DFT-HSE06 predicts that Cd6Se5Br2 in I-4m2 has a calculated band gap of 1.85 eV.
GW (G₀W₀@PBE) predicts that aluminum nitride in F-43m, No. 216 (+1.5% axial strain in the [111] direction) has a calculated minimum direct band gap of 5.419 eV. In experiments on AlN (F-43m), the smallest direct gap is 5.93 eV (film, spectroscopic ellipsometry).
r2SCAN+rVV10 fit to orders, mean field gives CuMn2InTe4 in I-42m, No. 121 (transition: Néel) a Néel temperature in the mean-field approximation from a fit to the energies of magnetic configurations of 267 K.
r2SCAN linear response, Monte Carlo gives barium monoferrite in Ama2, No. 40 (transition: Néel) a Néel temperature from linear-response theory of 1017 K. Measurements on BaFe2O4 (orthorhombic, Cmc21) find a Néel temperature of 880 K.
DFT-r2SCAN gives Zr2Pt2InSb in P-4m2 a calculated minimum direct band gap of 0.91 eV.
DFT-PBEsol gives RuAgCu2 in P3m1 a Debye temperature from elastic constants of 334.9 K.
DFT-PBEsol predicts that wurtzite indium nitride in P63mc, No. 186 (ε_biax = +2.4% in the (0001) plane) has a Debye temperature from elastic constants of 375.2 K. Measurements on unstrained InN (wurtzite, P63mc) find a Debye temperature of 660 K (calorimetric, calorimetry).
DFT-r2SCAN predicts that CaOsBH in P4/nmm has a crystal density of 6.71 g/cm3, a ΔE vs. competing phases of 35 meV atom⁻¹, a cohesive energy of 5.13 eV/atom and a density of states at the Fermi level of 0.38 per eV per atom.
r2SCAN+rVV10 gives HfSeS in P3m1, No. 156 a crystal density of 6.74 g/cm3, a ΔE vs. competing phases of 2 meV atom⁻¹ and a cohesive energy of 5.83 eV/atom.
DFT-r2SCAN gives BaZnInP2 in R-3m, No. 166 an average volume per atom of 25.1 Å³ per atom.
DFT-r2SCAN predicts that BaMgGa3 in I-4m2 has a crystal density of 5.20 g/cm3, a ΔE vs. competing phases of -2 meV atom⁻¹, a cohesive energy of 2.91 eV/atom and a density of states at the Fermi level of 0.37 per eV per atom.
DFT-HSE06 gives rhombohedral silver bismuth selenide in R-3m, No. 166 a calculated band gap of 0.73 eV. Experiment gives AgBiSe2 (P-3m1) a band gap of 0.6 eV (at an unstated temperature).
PET-MAD-S 1.6+D3(BJ) (machine-learned potential) predicts that magnesium germanium nitride in R-3m, No. 166 (ε_biax = +1.5% in the (0001) plane) has an average volume per atom of 9.5 Å³ per atom.
DFT-r2SCAN gives D022 titanium trialuminide in I4/mmm, No. 139 (ε_biax = +1.5% in the (001) plane) a product of resistivity and electron mean free path in the ab plane of 14.09 10⁻¹⁶ Ω m², a ρ_0λ along c of 14.61 10⁻¹⁶ Ω m², an E(ε) − E(0) of 6.075 meV atom⁻¹ and an average in-plane stress (σ_xx + σ_yy)/2 (tensile > 0) of 3.945 GPa.
r2SCAN+rVV10 predicts that LiCaTeI in P4/mmm, No. 123 has a calculated band gap of 2.50 eV.
DFT (LDA) predicts that B2 PdCu in Pm-3m (+1% uniaxial strain along [110]) has an average volume per atom of 12.7 Å³ per atom. When unstrained PdCu (Pm-3m) is measured, the volume is 13.34 Å³/atom (diffraction).